Computed values

| Compound | Symmetry | Case | Method | Remark | Result | lab value |
|---|---|---|---|---|---|---|
| disodium hexafluorotitanate (Na2TiF6) | P321 | (11-20) surface plane, 2 Na termination above 2 F, from the bulk band edges | hybrid DFT (HSE06) | - | surface electron affinity 2.81 eV | - |
| Ca5B3O9F | Cm | P = 6 GPa | HSE06+BSE | - | lowest direct exciton binding energy 0.933 eV; index of refraction at 589 nm (excitons included) 1.760 | - |
| SrAlON | Pca21 | - | DFT (r2SCAN) | signs depend on the cell's orientation | ionic contribution to the electro-optic coefficient r33 -0.56 pm/V; ionic contribution to the electro-optic coefficient r42 0.84 pm/V; ionic contribution to the electro-optic coefficient r23 0.43 pm/V; ionic contribution to the electro-optic coefficient r51 -0.78 pm/V; ionic contribution to the electro-optic coefficient r13 -0.47 pm/V | - |
| BaAuScSe3 | P21/m | hole-type charge carriers | r2SCAN + SOC | The undoped crystal's own electrons and holes change the coefficient by 10 μV/K or more up to 10¹⁹ per cm³ at 600 K and up to 10²⁰ at 900 K, and the second set's often at heavier doping and lower temperature too. Those values, of which some even have their sign reversed, hang on the gap, and on giving electrons and holes the same relaxation time. r2SCAN usually makes a gap too narrow. HSE06 gives these bands a gap of 0.87 eV | maximum power factor per unit relaxation time (PF/τ) at room temperature 4.6 ×10¹⁰ W/(m K² s); maximum power factor per unit relaxation time (PF/τ) at 600 K 11 ×10¹⁰ W/(m K² s); maximum power factor per unit relaxation time (PF/τ) at 900 K 14 ×10¹⁰ W/(m K² s) | - |
| Sr2Cu4AuGe3 | P-4m2 | - | DFT (r2SCAN) | - | formation energy from the elements -0.36 eV per atom | - |
| double perovskite Cs2NaInF6 | - | - | DFT-PBEsol | - | ρ_calc 4.915 g/cm³; average nearest-neighbour interatomic distance 2.328 angstrom; lattice parameter a 8.877 angstrom; average of the 12 shortest interatomic distances from the Cs site 3.141 angstrom | density = 4.87 g/cm³ (K2NaCrF6 type, X-ray density), a = 8.905 Å (diffraction) |
| Ba2Nb2O7 | C2/m | - | GW (G0W0 from r2SCAN) | - | calculated direct gap E_g^dir 6.40 eV; quasiparticle renormalization factor Z at the VBM 0.76; quasiparticle residue at the bottom of the conduction band 0.86; calculated band-gap energy (incl. SOC) 6.40 eV; calculated minimum direct band gap with spin-orbit coupling 6.40 eV | - |
| K2Au4AsP | P1 | - | vdW-DF-cx | doubtful: it includes the strain energy of another functional's geometry | ΔE vs. I-4 order 1.825 meV atom⁻¹ | - |
| Zr2Co2Ga | C2/c | - | DFT (r2SCAN) | - | occupation n_4d per Zr atom 3.1; band center ε_4d − E_F of occupied Zr states -2.22 eV; occupation n_3d per Co atom 7.8; band center ε_3d − E_F of occupied Co states -2.19 eV; occupation n_4s per Ga atom 1.2; band center ε_4s − E_F of occupied Ga states -7.21 eV | - |
| Ru2TaSn | I4/mmm | - | DFT (r2SCAN) | - | resistivity × MFP, worst axis 97.0 ×10⁻¹⁶ Ω m² | - |
| Rb2PtAs2 | Cmcm | (110) surface plane, Rb termination above As and Rb | r2SCAN+rVV10 | The ionisation energy lies outside the usual range, so it may be wrong | outward displacement of the outermost Rb atoms relative to the slab centre -0.21 angstrom | - |
| C18H16Cl2N2O10 | P-1 | - | r2SCAN+rVV10 | - | modulus of elasticity in shear 6.2 GPa; modulus of elasticity 16.2 GPa; Poisson ratio 0.30; ρ_calc 1.72 g/cm³; B 12.7 GPa; universal anisotropic index 4.4 | - |
| Hf6ON | P-31c | - | DFT (r2SCAN) | - | stiffness coefficient c11 260 GPa; stiffness coefficient c12 113 GPa; stiffness coefficient c13 102 GPa; stiffness coefficient c33 281 GPa; stiffness coefficient c44 95.4 GPa; stiffness coefficient c15 -3.2 GPa | - |
| TiRh4Ir | Cmmm | - | DFT (r2SCAN) | - | Ti 3d partial density of states at the Fermi level per eV per Ti atom 0.52; Rh 4d partial density of states at the Fermi level per eV per Rh atom 1.01; Ir 5d partial density of states at the Fermi level per eV per Ir atom 0.54 | - |
| cupric chromate (CuCrO4) | C2/c | - | DFT (r2SCAN) | - | electron effective mass along a direction 7° from [001] 3.1 m₀; electron effective mass m_e* along the b direction 6.6 m₀; effective mass of electrons at an angle of 7° to the normal of the (100) plane 16 m₀ | - |
| K2CdSiSe4 | I-4 | - | rev-vdW-DF2 | - | CBM effective mass 0.26 m₀ | - |
| MgHgSeS | R3m | - | r2SCAN+rVV10 | - | valence-band hole effective mass within the ab plane 0.51 m₀; c-axis hole mass m_h,c 5.9 m₀ | - |
| MgZnMn2O6 | R3 | - | r2SCAN+U | - | valence-band hole effective mass within the ab plane 3.9 m₀; c-axis hole mass m_h,c 4.0 m₀ | - |
| brookite titanium(IV) oxide | Pbca | (010) surface plane, 4.6 Å thick film | DFT-PBEsol | - | surface electron affinity 4.70 eV | TiO2 (phase not stated): surface electron affinity = 4.1 eV |
| TiPtSi | Pnma | - | DFT (r2SCAN) | - | average linear TEC at T = 100 K 4.7 10⁻⁶/K; average linear TEC at T = 200 K 7.4 10⁻⁶/K; average linear TEC at room temperature 8.3 10⁻⁶/K; average linear TEC at T = 400 K 8.8 10⁻⁶/K; average linear TEC at T = 500 K 9.0 10⁻⁶/K; average linear TEC at T = 700 K 9.2 10⁻⁶/K | - |
| Hf5Ru4Cu | P4/mmm | - | DFT (r2SCAN) | - | electronic DOS at the Fermi energy 0.33 per eV per atom | - |
| Ba4As2O | P21/m | - | r2SCAN+rVV10 | - | stiffness coefficient c46 -5.3 GPa | - |
| TbRhGe2 | Immm | - | DFT (r2SCAN) | - | electronic DOS at the Fermi energy 0.25 per eV per atom | - |
| K2MgH4 | I4/mmm | Mg on the K site (Mg_K) | r2SCAN with HSE06 band edges | - | (+1/0) donor level above the valence band 3.31 eV; (+1/0) donor level below the conduction band 1.20 eV; (0/−1) acceptor level above the valence band 3.62 eV; (0/−1) acceptor level below the conduction band 0.89 eV | - |